formula, space group, system, theory, remark, result, expt.
nickel rhodium germanide NiRh2Ge3, "P-3m1, trigonal", -, PET-OMat-S (machine-learned potential), -, elastic modulus C44 1.73 GPa; VRH Poisson's ratio 0.478, -
Ba5Eu, Cmmm, -, r2SCAN, -, magnetic moment 1.39 μB per atom, -
C3NbSiW, "P3m1, trigonal", (10-10) plane strained biaxially by -1.6%, HSE06, -, DOS near E_F (about ±0.2 eV) 0.291 states/eV per atom; strain energy 9.814 meV atom⁻¹; average in-plane stress (σ_xx + σ_yy)/2 (tensile > 0) -7.891 GPa, -
wurtzite magnesium telluride, -, -, r2SCAN, -, volume per atom 33.8 Å³ per atom, volume 32.42 Å³/atom (diffraction)
lutetium oxysulfide, "P-3m1, trigonal", p-type conduction, HSE06 + SOC, -, thermoelectric power at 900 K and a carrier density of 1e+18 cm⁻³ 713 uV/K; thermoelectric power at 900 K and a carrier density of 1e+19 cm⁻³ 515 uV/K; thermoelectric power at 900 K and a carrier density of 1e+20 cm⁻³ 319 uV/K; thermoelectric power at 900 K and a carrier density of 1e+21 cm⁻³ 137 uV/K, -
La2PtGa7, P4mm, -, r2SCAN, -, elastic constant C11 122 GPa; elastic constant C12 66.6 GPa; elastic constant C13 62.7 GPa; elastic constant C33 139 GPa; elastic constant C44 44.4 GPa; elastic constant C66 42.1 GPa, -
At4Rb3Tl, "R-3m, rhombohedral", -, r2SCAN+rVV10, -, density ρ 5.40 g/cm3; energy relative to competing phases 11 meV atom⁻¹, -
film of a-Al2Ba2O5 on GaN, -, -, r2SCAN, a learned potential made the glass, insulator density 4.29 g/cm3; high-frequency dielectric constant of the insulator 2.97, -
scandium manganese germanide ScMn2Ge2, "I4/mmm, tetragonal", -, r2SCAN, -, magnetic moment 0.00 μB per atom, -
magnesium mercury oxide Mg3HgO4, "Cmmm, orthorhombic", -, r2SCAN, -, volume per atom 10.7 Å³ per atom, -
cadmium mercury zinc telluride CdHgZn6Te8, "P3m1, trigonal", -, AK13, -, calculated VBM–CBM gap 1.35 eV, -
magnesium tantalum nitride Mg2TaN3, "C2/m, monoclinic", -, HSE06, -, volume per atom 10.3 Å³ per atom, -
rubidium thallium iron bromide RbTlFe2Br8, "P-1, triclinic", -, r2SCAN+U+rVV10, -, energy above the ground-state hull 37 meV atom⁻¹; density ρ 4.03 g/cm3; ΔH_f (incl. SOC) -0.910 eV atom⁻¹, -
holmium indium germanide Ho11In6Ge4, "I4/mmm, tetragonal", -, r2SCAN, -, average partial charge on holmium by Bader partitioning 1.44 e; average partial charge on indium by Bader partitioning -1.27 e; average partial charge on germanium by Bader partitioning -2.05 e, -
zirconium platinum sulfide ZrPt3S8, "P-3m1, trigonal", -, HSE03, -, calculated VBM–CBM gap 0.61 eV, -
lanthanum tantalum rhodium arsenide La2TaRh3As4, "P-4m2, tetragonal", -, r2SCAN, "metallic, and in good metals electrons carry most of the heat", Pugh ratio (K/G) 3.51; longitudinal sound velocity 4.50 km s⁻¹; sound velocity v_T (shear mode) 2.05 km s⁻¹; mean sound speed 2.31 km s⁻¹; Θ_D 256 K; minimum lattice thermal conductivity 0.67 W/(m K), -